Simulation summary

When CrMo2Os6Si3 in Immm is calculated with DFT-PBEsol (remark: without LO-TO splitting), the maximum zone-center phonon frequency (no LO-TO splitting) is 368 1/cm.
We ran r2SCAN+rVV10 on Al$_{2}$HgSeTe$_{3}$ in P1, triclinic and found that its electron band mass is 0.22 m_0.
We ran DFT-r2SCAN on the (112) surface of Ba2CuWO6 in I4/mmm (ending in half a plane of O over O and Ba2CuWO2) and found that its surface formation energy is 0.85 J m-2.
We ran DFT-HSE06 on Gd$_{3}$Lu$_{5}$O$_{12}$ (gadolinium lutetium oxide) in P1, triclinic and found that its calculated electronic band gap is 5.14 eV.
When BaMoO$_{6}$Se in P2$_{1}$/c, monoclinic is calculated with r2SCAN shifted to the HSE06 gap, the refractive index nearly perpendicular to (100) at a wavelength of 589 nm is 1.93, the refractive index n along [010] at λ = 589 nm is 2.14 and the principal refractive index at 589 nm (axis inclined 5° to c) is 2.14.
When hexagonal Nb$_{5}$Si$_{3}$ is calculated with DFT-r2SCAN, the atomic volume is 16.2 Å3/atom. Experimentally, Nb5Si3 (I4/mcm) has a volume of 15.91 Å³/atom (diffraction).
When C$_{8}$H$_{4}$Cu$_{3}$N$_{7}$ in C2/c, monoclinic is calculated with r2SCAN+rVV10, the shortest C–H bond length is 1.08 Å, the shortest C–N bond length is 1.18 Å, the N–N nearest-neighbor distance is 1.32 Å, the C–C nearest-neighbor distance is 1.38 Å, the shortest Cu–C bond length is 1.92 Å and the shortest Cu–N bond length is 1.94 Å.
When TaNiTe$_{2}$ (tantalum nickel telluride) in Pmna, orthorhombic is calculated with r2SCAN+rVV10, the shear modulus of elasticity is 20 GPa and the Young modulus is 53 GPa.
When a (001) slab of stannite-type Cu$_{2}$FeSe$_{4}$Sn is calculated with DFT-r2SCAN, the surface ionization potential (IP) is 5.04 eV.
When Fe$_{3}$N (iron nitride) in P4mm, tetragonal is calculated with DFT-r2SCAN, the maximum on-site magnetic moment is 2.68 Bohr magnetons, the magnetization is 0.00 T, the Fermi-level spin polarization magnitude is 0.00 % and the energy change from FM to the most stable non-FM ordering is -44 meV per magnetic atom. Experiment gives Fe3N (P6322) an ordered moment of 2 μB (powder, for Fe, SQUID magnetometry). Experiment gives Fe3N (ε, P6322) a saturation magnetisation of 1.407 T (298 K).
When Y$_{2}$Pt$_{4}$In$_{3}$Si (yttrium platinum indium silicide) in P-4m2, tetragonal is calculated with DFT-r2SCAN, the worst-axis ρ$_{0λ}$ is 62.8 ×10⁻¹⁶ Ω m².
We ran r2SCAN+rVV10 on C$_{8}$H$_{18}$F$_{6}$O$_{6}$P$_{2}$S$_{2}$ in R-3m, rhombohedral and found that its energy separation ΔE to the next valence band is 0.00 eV.
When BaS$_{8}$Si$_{2}$Y$_{2}$ in Cc, monoclinic is calculated with DFT-r2SCAN, the B/G ratio is 3.05, the v$_{l}$ is 4.36 km/s, the shear sound velocity is 2.08 km/s, the mean sound velocity v$_{m}$ is 2.34 km/s, the Debye temperature θ$_{D}$ is 242 K and the glass limit of κ$_{lat}$ is 0.57 W/(m K).
We ran r2SCAN + SOC on negative charge carriers (e⁻) in Be$_{4}$SeTe$_{3}$ in P-4m2, tetragonal and found that its (S²σ/τ)_max at T = 300 K subject to abs(S) ≥ 100 μV/K is 6.1 ×10¹⁰ W/(m K² s) and its (S²σ/τ)_max at T = 900 K subject to abs(S) ≥ 100 μV/K is 43 ×10¹⁰ W/(m K² s).
We ran DFT-r2SCAN on LiS$_{3}$TeTl in Cmcm, orthorhombic and found that its mean imaginary dielectric constant ε₂ due to interband transitions at wavelengths of 800 to 2500 nm is 4.4.
When InWO$_{3}$ (indium tungsten oxide) in P-1, triclinic is calculated with DFT-r2SCAN, the atomic volume is 13.6 Å3/atom.